K₃BaMgSn (space group P4/nmm, no. 129) / r²SCAN / atomic volume 54 Å³/atom
NaSrBi (space group F4̄3m, no. 216) / r2SCAN+rVV10 / atomic volume 38 Å³/atom
krutaite (copper diselenide) / r²SCAN / atomic volume 19 Å³/atom; vs measured: CuSe2 (Pnnm): volume = 19.43 Å³/atom (diffraction)
Cu₂MgO₄ (space group Fd3̄m, no. 227) / r2SCAN+rVV10 / atomic volume 10 Å³/atom
B1 yttrium nitride / PBEsol / atomic volume 14 Å³/atom; vs measured: volume = 14.50 Å³/atom (diffraction)
NOClF₂ (space group P2₁/m, no. 11) / r2SCAN+D4 / atomic volume 16 Å³/atom
B₄As₃N (space group P4̄3m, no. 215) / r²SCAN / atomic volume 12 Å³/atom
CaYHg₂ (space group Fm3̄m, no. 225) / r²SCAN / atomic volume 26 Å³/atom
Rb₂LuInF₆ (space group R3, no. 146) / r2SCAN+rVV10 / atomic volume 19 Å³/atom
TaVN₂ (space group Imm2, no. 44) / PBEsol / atomic volume 10 Å³/atom
PbFCl-type CaHCl (space group P4/nmm) / r2SCAN+rVV10 / atomic volume 16 Å³/atom; vs measured: volume = 16.96 Å³/atom (diffraction)
SrIrSb (space group I41md) / r²SCAN / atomic volume 26 Å³/atom
NiAl₂SiO₆ (space group R3, no. 146) / r2SCAN+U / atomic volume 9 Å³/atom
SrCa (space group P4/mmm, no. 123) / PBEsol / atomic volume 46 Å³/atom
LiZn₂ (space group P6₃/mmc, no. 194) / r2SCAN+rVV10 / atomic volume 14 Å³/atom
fcc iridium, pressure: 2.5 GPa / PET-MAD-S 1.6 (machine-learned potential) / atomic volume 14 Å³/atom; vs measured: Ir (Fm-3m) at ambient pressure: volume = 14.15 Å³/atom (diffraction)
Al₄SbP₃ (space group P4̄3m, no. 215) / PET-OMat-S (machine-learned potential) / atomic volume 23 Å³/atom
Na₂PbPoSe₄ (space group Cmmm, no. 65) / r2SCAN+rVV10 / atomic volume 26 Å³/atom
CdZnW₂O₈ (space group P2, no. 3) / PBE / atomic volume 12 Å³/atom
VMnFeSi (space group F4̄3m, no. 216) / r²SCAN / atomic volume 11 Å³/atom
Mn2MoO5 (space group I41/amd) / r²SCAN / atomic volume 14 Å³/atom
B2 IrAl (space group Pm3̄m, no. 221), under biaxial strain of -0.5% in the (001) plane / r²SCAN / atomic volume 13 Å³/atom
MgTi₂Ir₂Sn₂ (space group I4̄2d, no. 122) / r²SCAN / atomic volume 18 Å³/atom
Nb3IrB4 (space group Pmmm) / PBE / atomic volume 11 Å³/atom
Zr₂AuIn (space group I4/mmm, no. 139) / PBEsol / atomic volume 20 Å³/atom
PbLaOF₃ (space group R3m, no. 160) / r²SCAN / atomic volume 17 Å³/atom
TlCuMgSe₂ (space group Cccm, no. 66) / PBEsol / atomic volume 23 Å³/atom
LiAuAs₂I₈ (space group C2, no. 5) / r²SCAN / atomic volume 38 Å³/atom
Ti₂VB₆ (space group R3̄m, no. 166) / LDA / atomic volume 8 Å³/atom
C (space group Fd-3m) / PET-OMAD-S (machine-learned potential) / atomic volume 6 Å³/atom; vs measured: volume = 5.67 Å³/atom (283 K, diffraction)
Ti₂Cd (space group I4/mmm, no. 139) / r²SCAN / atomic volume 18 Å³/atom; vs measured: volume = 18.36 Å³/atom (diffraction)
hexagonal titanium diboride / r2SCAN+rVV10 / atomic volume 8 Å³/atom; vs measured: volume = 8.55 Å³/atom (diffraction)